[DFT (r2SCAN)] CuAl8Si7O28 (P1): bulk modulus K = 133 GPa
[DFT (r2SCAN)] SnGeP2O8 (No. 12): bulk modulus K = 88 GPa
[DFT (r2SCAN)] Ni3Nb2B2 (No. 65): bulk modulus K = 245 GPa
[r2SCAN+rVV10] GaHo4Se3 (No. 221): bulk modulus K = 85 GPa
[DFT (r2SCAN)] MnWB (No. 51): bulk modulus K = 273 GPa
[DFT (r2SCAN)] Mn6Nb7 (No. 166): bulk modulus K = 134 GPa
[DFT (PBEsol)] Sn2Si3C4Ge (No. 156): bulk modulus K = 136 GPa
[DFT (r2SCAN)] Fe2Al3 (I4/mmm): bulk modulus K = 123 GPa
[DFT (r2SCAN)] GaIrNiHf (No. 216): bulk modulus K = 201 GPa
[DFT (r2SCAN)] La2OSe2 (No. 72): bulk modulus K = 74 GPa
[DFT (r2SCAN)] Y2BaO4 (No. 62): bulk modulus K = 125 GPa
[DFT (r2SCAN)] MgRb2H4 (No. 62): bulk modulus K = 14 GPa
[DFT (r2SCAN)] ZrBe2C2 (P-3m1): bulk modulus K = 216 GPa
[DFT (r2SCAN)] Ca2Pd4GaSn3 (P-4m2): bulk modulus K = 83 GPa
[DFT (r2SCAN)] Zn2GeS4 (No. 121): bulk modulus K = 48 GPa
[DFT (r2SCAN)] MnBaP2S8 (No. 147): bulk modulus K = 36 GPa
[PBEsol, Reuss's bound at 300 K, on the crystal relaxed again in that] zincblende HgTe: bulk modulus K = 41 GPa [measured: bulk modulus 42.2 GPa (quoted from Landolt-Börnstein)]
[PBE0] CaRbF3 (No. 221): bulk modulus K = 51 GPa [measured: bulk modulus 50.33 GPa (perovskite, 298 K, adiabatic, ultrasonic pulse)]
[r2SCAN+U] ordered spinel Mn3NiLi2O8: bulk modulus K = 138 GPa
[DFT (r2SCAN)] V2SnCaO8 (No. 12): bulk modulus K = 67 GPa
[DFT (r2SCAN)] Ru13Mn3 (No. 38): bulk modulus K = 253 GPa
[DFT (r2SCAN)] AlSr2Ba (No. 99): bulk modulus K = 16 GPa
[DFT (r2SCAN)] Y2MgF8 (C2/m): bulk modulus K = 96 GPa
[PET-OMat-S+D3(BJ) (machine-learned potential)] GaAsSe4 (P-42c): bulk modulus K = 18 GPa